Computed values

CaMnAs$_2$ in P4/nmm by r²SCAN => atomic volume 21.0 A^3/atom
La$_3$Au$_3$Bi$_4$ in I-43d by r²SCAN => atomic volume 28.1 A^3/atom
Zn$_3$Al$_2$Se$_6$ in R3 by GGA-PBEsol => atomic volume 23.4 A^3/atom
Zr$_2$ZnP in P2$_1$/m by r²SCAN => atomic volume 17.6 A^3/atom
Ba$_2$WPN$_5$ in Pnma by r²SCAN => atomic volume 18.1 A^3/atom
Zr$_{0.75}$Ti$_{0.25}$B$_2$ in P6/mmm, disordered solid solution by r²SCAN => atomic volume 9.9 A^3/atom
zircon-type ScVO$_4$ in I4$_1$/amd by HSE => atomic volume 11.7 A^3/atom; vs observed: volume 11.79 Å³/atom (296 K, diffraction)
BaPd2Si in R-3m by r²SCAN => atomic volume 22.6 A^3/atom
B1 LiF by r2SCANh => atomic volume 7.9 A^3/atom; vs observed: volume 8.17 Å³/atom (diffraction)
SrSn2Sb2 in R-3m by r2SCAN+rVV10 => atomic volume 32.1 A^3/atom
CuAg2Pd in I4/mmm by PET-MAD-S 1.6 (machine-learned potential) => atomic volume 15.3 A^3/atom
KLuPo$_2$ in P6$_3$/mmc by r2SCAN+rVV10 => atomic volume 36.3 A^3/atom
Zr$_2$GaB in R-3m, biaxial ε$_∥$ = +0.5%, (11-20) plane by GGA-PBEsol => atomic volume 17.3 A^3/atom
ScZnSn$_2$ in P4/mmm by r²SCAN => atomic volume 21.2 A^3/atom
TaGeSi in P4/mmm by LAK => atomic volume 15.6 A^3/atom
Bi$_4$Ir$_6$O$_{19}$ in I23 by r²SCAN => atomic volume 12.6 A^3/atom